According to r²SCAN+rVV10, a film of TiAl3(101) (I4/mmm) on CaMg2N2(0001) (P-3m1) (remark: this method failed a lab check: work of separation) has a work of separation of 1.35 J/m².
According to r²SCAN+U, CoLiCs2O4 (space group No. 70) has an energy above hull of 85 meV/atom and a density of 4.18 g/cm³.
According to HSE06, F_O in β-Y2Si2O7 (space group No. 12) (Wyckoff position 4i (0.38, 0, 0.71)) has a transition level above valence band (+1/-1) of 5.41 eV and a transition level below conduction band (+1/-1) of 1.19 eV.
At the HSE06 level, CsCl-type TlCl shows an isotropic shear modulus of 8.47 GPa, an isotropic Young's modulus of 22.6 GPa, an isotropic Poisson's ratio of 0.336, an elastic constant C11 of 41.8 GPa, an elastic constant C12 of 13.6 GPa and an elastic constant C13 of 13.6 GPa. When it is measured, the shear modulus is 9.43 GPa (CsCl type, 298 K, Hill average from single-crystal constants, ultrasonic pulse), the Young's modulus is 24 GPa, the Poisson's ratio is 0.33 (CsCl type, 300 K, Hill average from single-crystal constants, ultrasonic pulse), the C11 is 40.1 GPa (single crystal) and the C12 is 15.3 GPa (single crystal).
At the r2SCAN level, Sn6RuCe3 (space group No. 63) shows a net magnetic moment of 0.0 μB/atom.
According to r2SCAN, LaNi2Si (space group P63/mmc) has an elastic constant (C11) of 208 GPa, an elastic constant (C12) of 86.8 GPa, an elastic constant (C13) of 68.2 GPa, an elastic constant (C33) of 157 GPa and an elastic constant (C44) of 15.8 GPa.
At the rev-vdW-DF2 level, BiLiO2 (space group No. 129) shows a volume of 14 Å³/atom. Measurements on BiLiO2 (Ibam) find a volume of 14.51 Å³/atom (diffraction).
According to r2SCAN, Ni5Si3 (space group No. 193) has a bulk modulus of 188 GPa.
According to r2SCAN, InHf2B (space group No. 194) has a formation energy of -0.5 eV/atom.
At the r²SCAN+rVV10 level, RhGeTe3 (space group No. 148) shows a vibrational free energy (50 K) of 26 meV/atom, a vibrational free energy (100 K) of 20 meV/atom, a vibrational free energy (200 K) of -3 meV/atom, a vibrational free energy (298 K) of -37 meV/atom, a vibrational free energy (600 K) of -185 meV/atom and a vibrational free energy (1000 K) of -442 meV/atom.
According to r²SCAN+U shifted to the HSE06 gap, Ra2CuV2F12 (space group P1) has an onset of direct absorption at 1 per μm of 3.37 eV, a calculated onset above band gap of 0.01 eV, an onset of direct absorption at 10 per μm of 3.49 eV, a direct absorption at 589 nm of 0.00 per μm and an efficiency of an ideal solar cell 0.5 μm thick by direct absorption of 1.3 %.
At the r²SCAN+rVV10 level, I4/mmm RbAgO(100) on P63/mmc WSe2(0001) shows a work of separation of 0.160 J/m², a shortest distance across of 3.34 Å and an interface dipole of -0.812 eV.
At the r²SCAN+rVV10 level, CH6BeCl3P (space group No. 7) shows an electrons per atom (filled shells, C 2p) of 3.6, a band centre from the valence band top (filled shells, C 2p) of -4.00 eV, an electrons per atom (filled shells, P 3p) of 2.9, an electrons per atom (filled shells, H 1s) of 0.8, a band centre from the valence band top (filled shells, H 1s) of -4.76 eV and an electrons per atom (filled shells, Cl 3p) of 5.5.
At the r2SCAN level, CrGa2InSe6 (space group No. 15) shows a volume of 24 Å³/atom.
At the r2SCAN level, InIr2Mg (space group No. 225) shows a phonon-limited resistivity at 300 K of 3 μΩ cm.
At the r2SCAN level, Ti3Si (space group No. 63) shows a states at the Fermi level of 0.43 per eV per atom.
According to r²SCAN+rVV10, a Pt(001)/NiSi(011) (MnP structure) stack (remark: this method failed its lab check) has a work of separation of 4.37 J/m², a work of adhesion (at most twice the metal's surface energy) of 4.37 J/m² and a contact angle of 42 degrees.
According to r2SCAN, TiV4Fe (space group C2/m) has a formation energy of 0.0 eV/atom.
According to r²SCAN with HSE06 band edges, C_N in Mg8B5N10I (space group No. 74) (16j, frac. coords. 0.14 0.12 0.1) has a zero phonon line (hole capture at charge -1) of 2.09 eV, a relaxation energy (hole capture at charge -1) of 0.69 eV, a mean phonon energy (hole capture at charge -1) of 89 meV, a lower bound on the Huang Rhys factor (hole capture at charge -1) of 7.8, a classical barrier to nonradiative capture (hole capture at charge -1) of 0.71 eV and an emission peak if radiative (hole capture at charge -1) of 1.40 eV.
According to r2SCAN, IrScSrO6 (space group No. 149) (temperature: 300 K) has a frequency below which heat is carried in 100 nm grains (50%) of 61 cm-1 and a frequency below which heat is carried in 100 nm grains (90%) of 235 cm-1.
According to HISS, Ba3SrSi2S8 (space group C2) has a calculated band gap of 4.6 eV.
At the AM05 level, Au3Ni (space group No. 123) (biaxially strained by -1.5% in the (001) plane) shows a density of states within about 0.2 eV of the Fermi level of 0.632 states/eV per atom and a mean Fermi velocity of 4.849 10⁵ m/s.
According to PBEsol, Ga3CuPd4Ce2 (space group No. 115) has a net magnetic moment of 0.1 μB/atom.
At the r²SCAN+U level, Ti2FeKO6 (space group No. 15) shows a nearest neighbours (Ti–O) of 1.80 Å, a nearest neighbours (Fe–O) of 1.86 Å and a nearest neighbours (K–O) of 2.71 Å.
At the r2SCAN level, Bi3LiO4Cl2 (space group No. 38) shows a mean electron effective mass of 0.49 m_e.
At the HSE06 + spin-orbit coupling level, NbSe2Br2 (space group No. 12) shows a undoped Seebeck coefficient (best conducting, 900 K) of -1056 μV/K, a undoped Seebeck coefficient (second, 900 K) of 578 μV/K and a undoped Seebeck coefficient (third, 900 K) of 526 μV/K.
According to r2SCAN, Al5O3F9 (space group R-3c) has a formation energy of -3.6 eV/atom.
According to r2SCAN, Cu2Na2F7 (space group No. 74) has a formation energy of -2.3 eV/atom.
According to r2SCAN, Y8P3OSe4 (space group R-3m) has a reflectance (450 nm) of 21 %, a reflectance (550 nm) of 14 %, a reflectance (633 nm) of 36 % and a reflectance (650 nm) of 41 %.
According to r2SCAN, GaNiCoNb (space group No. 216) has a wavelength (dip in reflectance) of 620 nm and a reflectance (dip in reflectance) of 46 %.
At the r2SCAN level, BaPtZnIn2 (space group P4/nmm) shows a mean Bader charge (Ba) of 1.29 e, a mean Bader charge (Pt) of -1.36 e, a mean Bader charge (Zn) of -0.26 e and a mean Bader charge (In) of 0.17 e.
At the r2SCAN level, ScYO2 (space group No. 166) shows a plasmonic quality −ε1/ε2 at 633 nm of 0.46, a sunlight absorbed by an opaque piece of 59 %, a width of hyperbolic range of 0.64 eV and a mean interband ε2 from 800 to 2500 nm of 14.